First-principles data

CsNb$_6$S$_8$ (P$\bar{3}$, No. 147); DFT (r2SCAN); color coordinate L*: 71; CIELAB a* (+ red, − green): -5; b* (CIELAB color): 1; CIELAB chroma: 5
PdTiF$_6$ (R$\bar{3}$, No. 148); DFT (r2SCAN); B$_0$: 21 GPa
HgGeSe (P2$_1$/m, No. 11), (100) surface, outermost layer Hg, subsurface Se; r2SCAN+rVV10; workfunction: 4.32 eV
C$_{13}$H$_{18}$BrNO$_2$S (P$\bar{1}$, No. 2); hybrid DFT (HSE06); calculated electronic band gap: 5.00 eV
K4CaI6 (R-3c); DFT (r2SCAN); shear modulus μ: 6 GPa; elastic modulus (E): 16 GPa
ScNbO$_4$ (C2/c, No. 15); GW (G₀W₀@r2SCAN); calculated minimum direct band gap: 5.143 eV [experiment: ScNbO4 (monoclinic wolframite-type, P2/c): band gap = 4.8 eV (powder, UV-vis diffuse reflectance)]
NiSi(BO3)2 (R-3); r2SCAN+U; bulk modulus divided by modulus of rigidity: 1.64; longitudinal wave speed c$_L$: 9.44 km s⁻¹; shear wave velocity: 5.48 km s⁻¹; average acoustic velocity: 6.08 km s⁻¹; Debye temperature T$_D$: 902 K; theoretical minimum κ$_L$: 2.8 W/(m·K)
amorphous Al58Sr22Hf20 oxide; r2SCAN+rVV10 (remark: a learned potential made the glass; this method failed its lab check; its conductivities tend to be low); κ$_{AF}$ at 300 K: 0.808 W/(m·K); 300 K thermal diffusivity: 0.361 mm²/s
NbClF$_8$ (Pcca, No. 54); r2SCAN+rVV10; NN Cl–F separation: 1.60 angstrom; NN Nb–F separation: 1.86 angstrom
Fe$_2$MoSi (P4/mmm, No. 123); DFT (r2SCAN); Néel temperature: 770 K; magnetic transition temperature (MFA): 1110 K; Weiss temperature: -555 K; spin wave (SW) bandwidth W$_{SW}$: 438 meV; maximum magnon velocity v$_{max}$: 66 km s⁻¹
Ni$_3$Fe (P4/nmm, No. 129), nickel-site palladium (site 1 of 3), 4.17% Pd; DFT (r2SCAN); mean density of states in a window of roughly ±0.4 eV centred on E$_F$: 0.989 states/eV per atom; degree of spin polarisation around E$_F$: -73.21 %; total spin moment m$_s$ of the cell: 39.37 Bohr magnetons; maximum spin magnetic moment on a single atom: 2.913 Bohr magnetons
Ni$_8$B$_3$C (P422, No. 89); DFT-PBEsol; B$_0$: 281 GPa